DFT results

AlPtRuTi (space group I-4m2) by SevenNet-0 (machine-learned potential) (remark: doubtful: it relaxed to a cell whose proportions differ from the given one's by over 8%) -> formation energy -0.95 eV/atom
PbTiO3 (lead(II) titanate) (space group P21/m), temp. 300 K by DFT (r2SCAN) -> median speed (heat carriers along the worst direction) 1.4 km/s, median lifetime (heat carriers along the worst direction) 7.8 ps
SnPb3Te4 (space group Cmmm) by r2SCANh -> volume 34.1 Å³/atom
Fd-3m NdMg2(110) on I-42d ZnSnSb2(110) by r2SCAN+rVV10 (remark: this method failed a lab check: work of separation) -> work of separation 1.90 J/m²
AgZrHf (space group P4/nmm), neutral interstitial oxygen atom (O(i)), 24-site supercell by DFT (PBEsol) -> density of states within about 0.4 eV of the Fermi level 0.774 states/eV per atom
CuYSe2 (space group C2/m), interstitial hydrogen atom (H(i)), in the growth limit that most favours this defect by r2SCAN with HSE06 band edges -> formation energy with Fermi level in mid gap 1.86 eV
WLi4O5 (space group P-1), substitutional vanadium impurity at the lithium site, Wyckoff position 2i (0.07, 0.19, 0.7) by r2SCAN with HSE06 band edges (remark: further charges may be stable) -> emission width at 300 K (electron capture at charge +3) 0.69 eV
Ru2LaGeC (space group Cmcm) by DFT (r2SCAN) -> permittivity at 633 nm (ε1) 2.0, permittivity at 633 nm (ε2) 18
Ge4Si5O18 (space group C2) by hybrid DFT (HSE06) -> calculated least direct gap 6.69 eV
Nb2O13Se4 (space group Pc), vacancy on the oxygen sublattice (V(O)), Wyckoff position 2a (0.59, 0.1, 0.33) by hybrid DFT (HSE06) (remark: further charges may be stable) -> transition level above valence band (+2/0) 1.96 eV, transition level below conduction band (+2/0) 1.75 eV
Al2O3(0001) (R-3c) on PtS2(0001) (P-3m1) by r2SCAN+rVV10 with HSE06 band edges -> valence offset (film less substrate) -0.818 eV, conduction offset (film less substrate) 6.18 eV
half-Heusler RhZrSb by hybrid DFT (HSE06) -> calculated least direct gap 2.49 eV
PtNi2Co2 (space group C2/m) by DFT (r2SCAN) -> field gradient Vzz (Co) 3.66 ×10²¹ V/m², field gradient's asymmetry (Co) 0.15, quadrupole coupling size (Co) 37.1 MHz, highest NQR line (Co) 7.94 MHz, field gradient Vzz (Ni) -0.52 ×10²¹ V/m²
Sn3InAg4Sr2 (space group P-4m2) by DFT (r2SCAN) -> interband ε2 (3 eV) 10, interband ε2 (5 eV) 4.8
PtGd2BaO5 (space group P4/mbm) by DFT (r2SCAN) -> electron effective mass 1.20 m_e
CrRb2Cl3F (space group Immm) by r2SCAN+U+rVV10 shifted to the HSE06 gap -> onset of direct absorption at 1 per μm 3.23 eV, calculated onset above band gap 0.53 eV, onset of direct absorption at 10 per μm 3.41 eV, direct absorption at 589 nm 0.00 per μm, efficiency of an ideal solar cell 0.5 μm thick by direct absorption 2.1 %
Ca3UO6 (tricalcium uranate) (space group P21/c) by DFT (r2SCAN) -> elastic constant (C11) 189 GPa, elastic constant (C12) 77.7 GPa, elastic constant (C13) 73.7 GPa, elastic constant (C22) 221 GPa, elastic constant (C23) 75.2 GPa, elastic constant (C33) 160 GPa
Nb3LaO9 (space group C2/m) by DFT (r2SCAN) -> electron effective mass 0.60 m_e
AlCuRh2 (110) (space group Fm-3m), 6.3 Å thick layer by hybrid DFT (HSE06) (remark: doubtful: it includes the strain energy of another functional's geometry) -> surface energy 2.05 J/m2
MgSr2TeO6 (31-1) (space group C2/m), top layer O, then O, from the bulk band edges by hybrid DFT (HSE06) -> surface electron affinity 3.04 eV
Y2Ru3Zn (space group R-3m) by r2SCAN + spin-orbit coupling -> spin magnetisation 0.19 T
SnHgAg2S4 (space group I-42m), valence-band holes by HSE06 + spin-orbit coupling -> Seebeck coefficient at 300 K (doping 1e+18 per cm³) 538 μV/K, Seebeck coefficient at 300 K (doping 1e+19 per cm³) 343 μV/K, Seebeck coefficient at 300 K (doping 1e+20 per cm³) 168 μV/K, Seebeck coefficient at 300 K (doping 1e+21 per cm³) 69 μV/K
SrYPd4 (space group F-43m) by DFT (r2SCAN) -> states at the Fermi level per eV per atom of its element (Sr 4d) 0.39, states at the Fermi level per eV per atom of its element (Y 4d) 0.77, states at the Fermi level per eV per atom of its element (Pd 4d) 0.30
CdCuSi3As5 (space group P1), temperature: 300 by Boltzmann equation in PET-MAD, on a structure that the potential relaxed and DFT didn't -> mean lattice thermal conductivity at 300 K by the Boltzmann equation in a learned potential 7.73 W/(m K), lattice thermal conductivity in its best direction at 300 K by the Boltzmann equation in a learned potential 8.14 W/(m K), lattice thermal conductivity in its worst direction at 300 K by the Boltzmann equation in a learned potential 7.40 W/(m K), ratio of the best direction's lattice thermal conductivity to the worst's at 300 K by the Boltzmann equation in a learned potential 1.10, mean lattice thermal conductivity with one isotope of each element at 300 K by the Boltzmann equation in a learned potential 7.84 W/(m K), mean width of the phonons, as a share of their frequency, at 300 K by the Boltzmann equation in a learned potential 0.81 %
double perovskite strontium aluminum niobate, -0.8% uniaxial deformation along [110] by DFT (PBEsol) (remark: without LO-TO splitting) -> highest zone-center phonon 844 cm-1
Ga3PdSr (space group I4mm), at the lattice parameters of SrPdAl3 by r2SCAN+rVV10 -> calculated band gap 0.00 eV
Al6WGe (space group Pm-3) by DFT (r2SCAN) -> bulk modulus 125 GPa
RhMnZrHf (space group F-43m) by DFT (r2SCAN) -> plasma frequency 2.72 eV, rms Fermi velocity 3.97 ×10⁵ m/s, resistivity times mean free path 28.4 ×10⁻¹⁶ Ω m²
AlGaBaSe4 (space group P4/nbm), temp. 600 K by r2SCAN+rVV10 -> lattice thermal conductivity (a) 0.93 W/(m K), lattice thermal conductivity (b) 0.93 W/(m K), lattice thermal conductivity (c) 2.3 W/(m K)
ilmenite-type magnesium metasilicate by DFT (r2SCAN) -> volume 8.7 Å³/atom [experiment: volume 8.75 Å³/atom (diffraction)]
NbZrB2 (space group Amm2) by DFT (r2SCAN) -> interband ε2 (0.5 eV) 13, interband ε2 (0.75 eV) 15, interband ε2 (1 eV) 16, interband ε2 (1.25 eV) 19, interband ε2 (1.5 eV) 23, interband ε2 (2 eV) 18
MgSc2ZrO6 (space group R3) by DFT (r2SCAN) -> lowest optical phonon at the zone centre (negative if imaginary) 195.2 cm⁻¹, mean electronic relative permittivity 4.144, long-wavelength refractive index (mean over directions) 2.036, birefringence (extraordinary less ordinary index) -0.066